orthorhombic UO3 (uranium trioxide) in No. 63; HSE06 hybrid DFT; calculated minimum direct energy gap: 3.66 eV; vs experiment: UO3 (P21): band gap 2.17 eV (experimental value quoted from Idriss)
α-germanium selenide in No. 62; HSE06 hybrid DFT; calculated minimum direct energy gap: 1.38 eV; vs experiment: smallest direct gap 1.15 eV (single crystal, room-temperature absorption)
TaBr5 in C2/m; HSE06 hybrid DFT; calculated minimum direct energy gap: 2.92 eV
Pr3CBr5 in P-1; HSE06 hybrid DFT (remark: 4f levels left out); calculated minimum direct energy gap: 0.93 eV